Calculated properties

Co$_2$IrTa [P4/mmm, #123] was studied in DFT-PBEsol, where its bulk modulus equals 298 GPa. columbium carbide (NbC) [P6$_3$/mmc, #194] was studied in DFT-PBEsol, where its bulk modulus equals 316 GPa. Experimentally, NbC (Fm-3m) has a bulk modulus of 307 GPa (initial value from lattice parameter compression, shock-based marker pressure scale, high-pressure X-ray diffraction). CuTi [P4/mmm, #123] (on the lattice of TiGa) was studied in MACE-MPA-0 (machine-learned potential), where its bulk modulus equals 78 GPa. SrLi3 [Fm-3m] was studied in PET-OMAD-S (machine-learned potential), where its bulk modulus equals 12 GPa. Within MACE-MPA-0 (machine-learned potential), AgAl$_3$Co [P3m1, #156] is found to have a bulk modulus of 122 GPa. ordered Hg$_{0.5}$Cd$_{0.5}$Se [R3m, #160] was studied in DFT-PBEsol, where its bulk modulus equals 52 GPa. Within DFT-PBEsol, osmium (Os) [P6$_3$/mmc, #194] is found to have a bulk modulus of 444 GPa. Experiment gives it a bulk modulus of 405.2 GPa (300 K). Within PET-MAD-S 1.6 (machine-learned potential), CN$_2$Ti$_4$ [I4/mmm, #139] is found to have a bulk modulus of 203 GPa. Within EAM (force field), Cu3Au-type Au$_3$Pd is found to have a bulk modulus of 174 GPa. Within DFT-r2SCAN, YAuPb [F-43m] is found to have a bulk modulus of 80 GPa. Within DFT-PBEsol, alpha-gallium sesquioxide (at 3 GPa) is found to have a bulk modulus of 232 GPa. In the lab, Ga2O3 (R-3c) at ambient pressure shows a bulk modulus of 220 GPa (powder, synchrotron X-ray diffraction in a diamond-anvil cell). Within r2SCAN+rVV10, Cd$_4$CsSb$_3$ [Cmcm, #63] is found to have a bulk modulus of 38 GPa. Within DFT-PBEsol, AlAsGa$_2$P$_2$ [I$\bar{4}$m2, #119] is found to have a bulk modulus of 80 GPa. Within GFN1-xTB (tight binding), C$_4$Si$_3$Ti [P$\bar{4}$m2, #115] is found to have a bulk modulus of 185 GPa. CoTcO4 [C2/m] was studied in r2SCAN+U, where its bulk modulus equals 182 GPa. barium hexafluoroplumbate(IV) (BaPbF$_6$) [P$\bar{1}$, #2] was studied in r2SCAN+rVV10, where its bulk modulus equals 45 GPa. Within DFT-PBEsol, BeO [P42/mnm] (+2.25% shear strain between [100] and [001]) is found to have a bulk modulus of 206 GPa. As measured, unstrained BeO (P63mc) has a bulk modulus of 212 GPa. Within DFT-r2SCAN, TaFe3B2 [P6/mmm] is found to have a bulk modulus of 227 GPa. ordered Cd$_{0.5}$Zn$_{0.5}$S [P$\bar{4}$m2, #115] (+1.2% biaxial strain in the (001) plane) was studied in DFT-PBEsol, where its bulk modulus equals 68 GPa. Within DFT-r2SCAN, B$_2$GdRu$_2$ [Fddd, #70] is found to have a bulk modulus of 189 GPa. Within DFT-r2SCAN, CuNbS$_3$ [Pnma, #62] is found to have a bulk modulus of 23 GPa. FNSi [P3m1, #156] was studied in r2SCAN+rVV10, where its bulk modulus equals 87 GPa. B$_6$NbRe$_2$ [Cmcm, #63] was studied in DFT-r2SCAN, where its bulk modulus equals 315 GPa. AlNi$_2$Zn [P4/mmm, #123] was studied in DFT-r2SCAN, where its bulk modulus equals 173 GPa.